Simulation summary

formula, symmetry, experiment, method, remark, BTE-calculated LTC along the a axis at 300 K using r2SCAN+U [W/m·K], b-axis κL at 300 K from the phonon BTE with r2SCAN+U [W/m·K], "κph ∥ c (300 K, BTE, r2SCAN with Hubbard U) [W/m·K]", "largest eigenvalue of κ_lat (r2SCAN+U, phonon BTE, T = 300 K) [W/m·K]", "κl,avg (300 K, isotopically pure, BTE, r²SCAN+U) [W/m·K]"
ScCr(BO₃)₂, "R3̄, rhombohedral", -, r²SCAN+U, without scattering by spins, 26.55, 26.55, 21.05, 26.55, 24.98
iron(II) oxide, "C2/c, monoclinic", "FeO (Fm-3m): thermal conductivity = 2.3 W/(m K) (polycrystal, 298 K, laser flash); FeO (wustite, Fm-3m): thermal conductivity = 10 W/(m K) (296 K)", r²SCAN+U, without scattering by spins, 9.83, 10.52, 8.29, 10.94, 9.87